At the PET-OMAD-S (machine-learned potential) level, CaBe2As2 in P-3m1 (remark: without LO-TO splitting) shows a highest phonon wavenumber at q = 0 (without LO–TO splitting) of 465 cm^-1. At the r²SCAN level, CuCeSe2 in #14 shows a maximum local moment m_max of 1.00 Bohr magnetons, a net magnetization of 0.13 T and a magnetic energy difference ΔE = E_other − EFM (lowest-energy other order) of 0.0 meV per magnetic atom. At the r2SCAN+rVV10 level, K5Sb4 in #12 shows a net magnetic moment μ of 0.00 Bohr magnetons per atom. At the GGA-PBE level, Sc2H in P-3m1 shows a maximum local moment m_max of 0.27 Bohr magnetons, a net magnetization of 0.10 T, an abs(P(EF)) of 54 % and a magnetic energy difference ΔE = E_other − EFM (lowest-energy other order) of 1 meV per magnetic atom. At the r2SCAN+D4 level, Ga4Sb3P in P-43m shows a mean atomic volume of 26.1 Å³ per atom. According to r²SCAN, a neutral N interstitial in KH2N in P21/m (32-atom cell) has a maximum host-atom displacement of 1.039 angstrom. At the GGA-PBE level, InAl2N3 in #164 shows a conduction-band effective mass of 0.36 m0. According to r²SCAN, fcc Al has a mean atomic volume of 15.9 Å³ per atom. As measured, it has a volume of 16.60 Å³/atom (diffraction). According to r2SCAN+rVV10, K2Si2O5 in #173 has a crystallographic density Dx of 2.38 g/cm³ and an atomisation energy per atom of 5.61 eV atom⁻¹. In the lab, K2Si2O5 (phase not stated) shows a density of 2.456 g/cm³ (298 K). At the r2SCAN+D4 level, PSI3 in Pnma shows a calculated minimum vertical gap between the valence and conduction bands of 1.50 eV. According to PET-OMAD, anharmonic (SCPH), static frequency at 300 K, on a structure that the potential relaxed and DFT didn't, Rh6LiSiB3 in #187 (temperature: 300) has a static frequency of the lowest Γ-point optical phonon at 300 K from SCPH with a machine-learned potential of 73 cm^-1. According to r²SCAN, TaWN2 in P-6m2 has a mean atomic volume of 10.5 Å³ per atom.